Compound & Space group & measured & Theory & Remark & Result \\
\hline
Ca$_{3}$AlP$_{3}$ & No. 14 & - & r2SCAN & - & 3p-projected electron count per Al site in the occupied bands 2.0; 3p-projected electron count per P site in the occupied bands 4.7; P 3p-band center vs. VBM (occupied states) -1.60 eV \\
Rb2CaZnF6 & Fm-3m & - & HSE06+BSE & - & E$_{b}$ (lowest direct exciton) 2.562 eV; index of refraction at 589 nm (excitons included) 1.517 \\
HgMo(SO$_{4}$)$_{2}$ & No. 148 & - & r2SCAN+U & - & energy above the ground-state hull 25 meV per atom; calculated density 4.97 g/cm3; formation energy per atom including spin-orbit coupling -1.445 eV atom⁻¹ \\
monoclinic lithium zirconate & - & static permittivity 14.1 (powder, microwave dielectric measurement) & r2SCAN & - & low-frequency dielectric constant 31 \\
RbLi₂P & R-3m, No. 166 & - & WC & without LO-TO splitting & top zone-centre optical mode 469 cm^-1 \\
LaRu$_{2}$Sb$_{2}$ & No. 139 & - & PBEsol & - & DOS within ~0.2 eV of E$_{F}$ 0.513 states/eV per atom; Voigt–Reuss–Hill shear modulus 54.98 GPa; isotropic Young's modulus in the Voigt–Reuss–Hill (VRH) scheme 143.5 GPa; elastic stiffness constant C$_{11}$ 187.8 GPa; elastic stiffness constant C$_{12}$ 105.8 GPa; elastic stiffness constant C$_{13}$ 84.43 GPa \\
Sc$_{3}$In$_{4}$Si$_{2}$ & No. 189 & - & PBEsol & - & lowest ω$_{opt}$(Γ) (< 0 if imaginary) 57.75 cm^-1; basal-plane resistivity due to electron-phonon scattering at 300 K 63.89 μΩ cm; phonon-limited resistivity along the c axis at 300 K 109.4 μΩ cm; total EPC strength λ 0.458; electronic MFP λ$_{e}$ (T = 300 K) 3.356 nm \\
BaAg2Bi2 & P4/nmm & - & r2SCAN+rVV10 & - & imaginary part of the dielectric constant due to interband transitions at 3 eV 15; imaginary part of the dielectric constant due to interband transitions at 5 eV 6.2 \\
Sr$_{6}$CaMn$_{4}$O$_{13}$ & No. 4 & - & r2SCAN+U & - & atomic volume 14 A^3/atom \\
NaN3 & R-3m & - & r2SCAN & - & ab-plane hole mass 3.4 m0; m*$_{h}$,∥c 3.6 m0 \\
CaY5In3 & P63/mcm & - & r2SCAN & - & DOS at E$_{F}$ 0.39 per eV per atom \\
CuIn4SnS8 & R3m & - & r2SCAN & - & imaginary part of the dielectric constant due to interband transitions at 3 eV 4.1; imaginary part of the dielectric constant due to interband transitions at 5 eV 9.6 \\
Y$_{4}$Pd$_{12}$Si & No. 229 & - & r2SCAN & - & real part of the dielectric function at 633 nm 8.1; imaginary relative permittivity (2nk) at 633 nm 23 \\
CsPuHCl$_{6}$ & No. 1 & - & r2SCAN+U & - & Pu atomic magnetic moment μ(Pu) 3.82 Bohr magnetons \\
MnFe$_{6}$B$_{2}$ & No. 71 & - & r2SCAN & - & Mn 3d contribution to N(E$_{F}$) in states per eV per Mn atom 0.47; Fe 3d contribution to N(E$_{F}$) in states per eV per Fe atom 0.56; B 2p contribution to N(E$_{F}$) in states per eV per B atom 0.15 \\
NbSb2 & C2/m & volume 22.35 Å³/atom (diffraction) & r2SCAN & - & atomic volume 23 A^3/atom \\